Calculated properties

Compound & Space group & System & Theory & Remark & Result & observed \\
\hline
rhombohedral ZnIn2GeO6 & R3, #146 & - & r2SCAN & - & volume 11.2 Å³ per atom & - \\
cubic Ga7AlAs8 & F-43m, #216 & interstitial Ga (Ga_i) & HSE06 & further charges may be stable & transition level above valence band (+1/0) 1.46 eV; transition level below conduction band (+1/0) 0.00 eV & - \\
orthorhombic hydrogen sulfide (H2S) & Pbcm, #57 & - & r²SCAN+rVV10 & - & mean Bader charge (H) 0.05 e; mean Bader charge (S) -0.10 e & - \\
rhombohedral In4As3Sb & R3m, #160 & (0001)-plane biaxial strain: -0.5% & PBEsol & - & energy relative to the unstrained cell 0.495 meV/atom; mean in-plane stress, positive in tension -0.536 GPa & - \\
orthorhombic copper antimony disulfide (CuSbS2) & Pnma, #62 & - & HSE06+D3 & - & formation energy -0.33 eV per atom & formation enthalpy -126.9 kJ/mol (powder, 298 K, EMF with a Cu+ solid electrolyte) \\
monoclinic CsYInTe3 & P21/m, #11 & - & r²SCAN+rVV10 & - & electrons per atom (filled shells, Te 5s) 1.7; band centre from the Fermi level (filled shells, Te 5s) -10.49 eV; electrons per atom (filled shells, Te 5p) 4.6; band centre from the Fermi level (filled shells, Te 5p) -1.87 eV & - \\
orthorhombic BaCuF5 & Imma, #74 & - & r2SCAN & - & gap slope with pressure -12.8 meV/GPa; calculated gap slope with log volume 0.82 eV; calculated least direct gap slope with log volume 0.36 eV; log moment slope with log volume -0.08; hydrostatic bulk modulus 64.2 GPa & - \\
orthorhombic Cu2HgGeTe2S2 & Fmm2, #42 & - & r2SCAN & - & formation energy -0.21 eV per atom & - \\